Computed values

Task: estimate the DFT (r2SCAN) result for BeB<sub>2</sub>O<sub>4</sub> (Cmc2<sub>1</sub>, No. 36).
Answer: volume 7 Å³ per atom

Task: estimate the r²SCAN+U+rVV10 shifted to the HSE06 gap result for K2LiMnCl5 (Cmc21).
Answer: onset of direct absorption at 1 per μm 5.50 eV, calculated onset above band gap 0.15 eV, onset of direct absorption at 10 per μm 6.37 eV, direct absorption at 589 nm 0.00 per μm and efficiency of an ideal solar cell 0.5 μm thick by direct absorption 0.0 %

Task: estimate the DFT (r2SCAN) result for BaCa<sub>2</sub>Mg<sub>3</sub> (P4/mmm, No. 123).
Answer: wavelength (dip in reflectance) 720 nm and reflectance (dip in reflectance) 57 %

Q: What does r²SCAN with spin–orbit coupling give for NaNbN2 (R-3m)?
A: The undoped conductivity over relaxation time (600 K) is 4e-05 ×10¹⁸ per Ω m s and the undoped conductivity over relaxation time (900 K) is 0.0056 ×10¹⁸ per Ω m s.

Q: What does r²SCAN+rVV10 give for melt-quenched amorphous silicon zirconium oxynitride (Zr/(Si+Zr) = 0.18, N/(N+O) = 0.67) (remark: a learned potential made the glass)?
A: The electronic dielectric constant is 4.14 and the static dielectric constant is 10.2.

Q: What does r²SCAN+rVV10 give for RbTaSiS<sub>5</sub> (P-1, No. 2)?
A: The mean electron effective mass is 0.43 electron masses.

Task: estimate the DFT (r2SCAN) result for InAlPAs (P3m1, No. 156).
Answer: elastic Debye temperature 343.6 K

Q: What does DFT (r2SCAN) give for Y<sub>6</sub>Zn<sub>2</sub>Sb (Immm, No. 71)?
A: The interband ε2 (3 eV) is 9.5 and the interband ε2 (5 eV) is 6.2.

Q: What does r²SCAN+rVV10 give for MnSeI (Pmmn, No. 59)?
A: The formation energy is -0.7 eV per atom.

Q: What does hybrid DFT (HSE06) give for La<sub>3</sub>Sb<sub>2</sub>Te (P-3m1, No. 164) (remark: without LO-TO splitting)?
A: The highest zone-center phonon frequency is 147 cm⁻¹.

Task: estimate the DFT (r2SCAN) result for Ta<sub>3</sub>VP<sub>4</sub> (P6<sub>3</sub>/mmc, No. 194).
Answer: largest atomic moment 1.40 μB, magnetisation 0.00 T, size of the spin polarisation at Fermi level 0.00 % and lead of parallel spins over the best other order -160 meV per magnetic atom

Task: estimate the DFT (r2SCAN) result for Sc<sub>5</sub>Ag (Cm, No. 8).
Answer: resistivity times mean free path along worst axis 117 ×10⁻¹⁶ Ω m²

Task: estimate the DFT (r2SCAN) result for CaAu<sub>2</sub>Si<sub>2</sub> (P4/nmm, No. 129).
Answer: volume 19 Å³ per atom
As measured, CaAu2Si2 (I4/mmm) has a volume of 18.70 Å³/atom (diffraction).

Task: estimate the DFT (r2SCAN) result for Ca<sub>4</sub>RhIn (F-43m, No. 216).
Answer: density 3.58 g/cm³, energy above competing phases 38 meV/atom, cohesive energy 3.08 eV/atom and states at Fermi level 0.59 per eV per atom

Q: What does DFT (r2SCAN) give for iron monosilicide (Pnma, No. 62)?
A: The volume is 12 Å³ per atom.

Q: What does DFT-PBEsol give for NiAu3 (P4/mmm)?
A: The density of states within about 0.2 eV of the Fermi level is 0.560 states/eV per atom and the mean Fermi velocity is 5.281 10⁵ m/s.

Q: What does r²SCAN+rVV10 give for C<sub>24</sub>H<sub>24</sub>O<sub>2</sub>S<sub>6</sub> (P-1, No. 2)?
A: The energy above hull is 155 meV/atom, the cohesive energy is 4.81 eV/atom and the density is 1.52 g/cm³.

Task: estimate the hybrid DFT (HSE06) result for RbTbSe<sub>2</sub> (R-3m, No. 166).
Answer: electronic permittivity 4.87, refractive index 2.21, birefringence 0.244, reflectance below the gap 0.142 and electronic polarisability 16.3 Å³ per formula unit

Task: estimate the DFT (r2SCAN) result for Mg<sub>4</sub>Au<sub>2</sub>Ga<sub>5</sub> (P2/m, No. 10).
Answer: mean Bader charge (Mg) 1.59 e, mean Bader charge (Au) -1.54 e and mean Bader charge (Ga) -0.65 e

Task: estimate the DFT (r2SCAN) result for K<sub>4</sub>AgF<sub>5</sub> (I4/m, No. 87).
Answer: electron density of states mass 0.64 m_e, effective density of conduction states at 300 K 1.3e+19 per cm³, distance to the next conduction band 3.89 eV, hole mass 4.0 m_e, hole density of states mass 14 m_e and effective density of valence states at 300 K 1.3e+21 per cm³

Task: estimate the DFT (r2SCAN) result for Ba<sub>6</sub>CaMg (I4/mmm, No. 139).
Answer: density 3.20 g/cm³

Task: estimate the revTPSS result for PdNiGe<sub>2</sub> (P4mm, No. 99) (constrained to the PdNiSi<sub>2</sub> lattice).
Answer: density of states within about 0.2 eV of the Fermi level 0.284 states/eV per atom and mean Fermi velocity 6.675 10⁵ m/s

Q: What does r²SCAN+rVV10 give for a neutral W vacancy in 2H-WSe2 (P63/mmc) (W-rich)?
A: The change of net moment is 0.0 μB.

Task: estimate the hybrid DFT (HSE06) result for free holes in CsSmS<sub>2</sub> (R-3m, No. 166).
Answer: highest power factor over relaxation time (300 K) 12 ×10¹⁰ W/(m K² s), highest power factor over relaxation time (600 K) 38 ×10¹⁰ W/(m K² s) and highest power factor over relaxation time (900 K) 61 ×10¹⁰ W/(m K² s)